DFT results

Nb2FePdSn2 (I-42d) by r2SCAN → dominant Raman mode frequency 197 cm-1, percent area of the most intense Raman band 24, absolute Raman scattering efficiency of the strongest line 8800 ×10⁻⁹ per cm per sr, total Raman scattering efficiency S 37000 ×10⁻⁹ per cm per sr, ⟨ε∞⟩ 24.53
Mo2N(001) on a PbS(100) substrate by r2SCAN+rVV10 → shortest interfacial contact distance 2.54 angstrom
beta-KBiSe2 by HSE06 with spin–orbit coupling → undoped Seebeck coefficient at 900 K -408 uV/K
Na3V5O14 (P31m) by r2SCAN → hull distance 51 meV atom⁻¹, atomisation energy per atom 5.47 eV atom⁻¹, ρ 2.96 g/cm3
La6SbO12 (R-3) by r2SCAN → Js 0.038 T, Fermi-level spin polarization -95 %
wurtzite-derived magnesium germanium nitride by r2SCAN+rVV10 → total magnetic moment per atom 0.00 μ_B/atom
Ca6Bi2AsP (P21/c), Ca vacancy, site 4e at 0.36 0.2 0.05, in the growth that favours it most by r2SCAN+rVV10 with HSE06 band edges → defect formation energy at the valence band maximum (q = +3) 1.75 eV, defect formation energy at the valence band maximum (q = +2) 1.76 eV, defect formation energy at the valence band maximum (q = +1) 2.63 eV, defect formation energy at the valence band maximum (q = 0) 2.70 eV, defect formation energy at the valence band maximum (q = -1) 2.99 eV, defect formation energy at the valence band maximum (q = -2) 3.51 eV
m-lanthanum orthoniobate, +0.8% uniaxial strain along [001] by r2SCAN → ε(0) 22.1 [lab value: unstrained LaNbO4 (C2/c): static permittivity 19.3 (microwave dielectric ceramic)]
ScZr2Co (Pnma) by r2SCAN → electron occupation of the 3d subshell per scandium atom 1.8, Sc 3d-band center vs. EF (occupied states) -1.43 eV, electron occupation of the 4d subshell per zirconium atom 3.2, Zr 4d-band center vs. EF (occupied states) -1.71 eV, electron occupation of the 3d subshell per cobalt atom 7.9, Co 3d-band center vs. EF (occupied states) -2.03 eV
ReN2 (rhenium dinitride) (P21/c) by r2SCAN, at 300 K with vibrations → equilibrium volume at 300 K (r2SCAN + phonons) 9.01 Å3/atom
amorphous Ta2O5, interstitial O, mean over sites by HSE06 (remark: this method failed its lab check; a learned potential made the glass) → trap level Et − Ev (0/-2) 2.02 eV, trap depth Ec − Et (0/-2) 2.86 eV, trap level Et − Ev (+1/-2) 1.97 eV, trap depth Ec − Et (+1/-2) 2.92 eV
rhombohedral perovskite lanthanum orthochromite, -1.5% biaxial strain in the (10-10) plane by PBEsol (remark: doubtful) → directional harmonic mean hole mass ⟨1/mh*⟩⁻¹ 4.685 m₀
Ti13Sn3 (Pm) by r2SCAN → shortest Ti–Ti distance 2.74 angstrom, nearest-neighbour Ti–Sn distance 2.84 angstrom
Ba2Ag12In7 (P-6) by r2SCAN → product of resistivity and electron mean free path along the least favourable axis 36.4 ×10⁻¹⁶ Ω m²
CsPrSiO4 (P21/m) by r2SCAN → electron effective mass m* 0.63 m₀
Cs4NaNp3O12 (I4/mmm), 237Np nuclear gamma resonance (NGR) spectrum by r2SCAN → average isomer shift relative to NpAl2 -62 mm/s
Ra3CdGe2O8 (P-3m1) by r2SCAN with spin–orbit coupling → spin splitting ΔEVB 0.00 meV, valence-band linear Rashba/Dresselhaus spin-splitting coefficient 0.00 eV Å, CB spin splitting 0.00 meV, SOC-induced spin-splitting parameter α (conduction band) 0.00 eV Å
Cs2Zr11Al3Bi2 (I4/mmm) by r2SCAN → surface energy of the most stable facet and termination 0.04 J/m^2, work function ϕ of the energetically favoured termination of the easiest-to-form crystal face 1.57 eV
MnAl2TeO8 (Cmmm) by r2SCAN+U → pressure derivative of the highest mode frequency 5.2 cm-1/GPa, −∂ln ν/∂ln V for the topmost phonon mode 1.34, minimum Grüneisen coefficient of vibrational modes with wavenumbers of at least 50 cm-1 -2.5, bulk modulus B 212 GPa
TiAl3(101) on a CuGaTe2(110) substrate by r2SCAN+rVV10 (remark: this method failed a lab check: work of separation) → ideal work of separation (W_sep) 1.89 J/m^2
2H-elemental silicon, -0.5% uniaxial strain along [0001] by r2SCAN → V/N 20.0 Å3/atom [lab value: unstrained Si (Fd-3m): volume 20.02 Å³/atom (298 K, diffraction)]
V6W5Al (Cmmm) by r2SCAN → DOS(EF) (with SOC) 0.91 per eV per atom, cohesion energy calculated with SO coupling 5.88 eV atom⁻¹
alpha-Ga2O3 (R-3c), temperature: 300, bands: hse06, carriers: electrons, doping: 19 by AMSET (r2SCAN's bands fitted to HSE06's, with spin-orbit coupling) → S (AMSET, ne = 10¹⁹ cm⁻³, T = 300 K) -109 uV/K, peak n-type thermoelectric power factor S²σ at 300 K from AMSET 4.2 μW/(cm K²), AMSET-calculated best-axis power factor (PF) at 300 K, maximized over electron concentration 4.3 μW/(cm K²), ratio of the maximum n-type power factor along the best axis to the worst-axis power factor at the same carrier concentration (AMSET, 300 K) 1.0, peak dimensionless figure of merit for electron carriers at 300 K with an assumed phonon thermal conductivity κph 0.12
Mg2RuFeO6 (R3), R3 order with 100% unlike pairs by PET-OMat-S (machine-learned potential) → V/N 10.6 Å3/atom
Cu2WSe4 (P-42m) by r2SCAN+rVV10 → principal component of the electric field gradient at the selenium site -7.54 ×10²¹ V/m², ηQ(Se) 0.89
beta-tantalum heminitride by r2SCAN → calculated band gap with SOC 0.00 eV [lab value: Ta2N (hexagonal, P63/mmc): band gap 0 eV (metallic, no gap)]
BaIn2Se4 (Fddd), Mg_{In} defect, site 32h at 0.09 0.3 0.25 by r2SCAN+rVV10 with HSE06 band edges (remark: further charges may be stable) → emission bandwidth at 300 K for electron capture by a center of charge 0 0.44 eV
Cu2ZnSnS4(100) on a cubic ZnS(100) substrate by r2SCAN+rVV10 → shortest interfacial contact distance 2.26 angstrom
Mg2CdZnSe4 (I-42m), Li_{Mg} defect, in the growth that favours it most by r2SCAN+rVV10 with HSE06 band edges (remark: further charges may be stable) → midgap formation energy 0.28 eV
Sr5Ti2N6 (C2/c), N_{i} defect by r2SCAN with HSE06 band edges → zero-phonon line for hole capture in charge state -1 1.62 eV, reorganization energy for hole capture by the q = -1 defect 0.65 eV, mean phonon energy ħω for hole capture at q = -1 72 meV, S (Huang–Rhys, lower bound) for h⁺ capture at q = -1 9.1, classical hole capture barrier (q = -1) 0.36 eV, luminescence band maximum for radiative capture of a hole by the defect with charge -1 0.97 eV
Sn2GeSe3 (Immm) by r2SCAN+rVV10 → formation enthalpy -0.33 eV atom⁻¹
Pd4Ga (Cmmm) by r2SCAN → DOS near EF (about ±0.2 eV) 0.484 states/eV per atom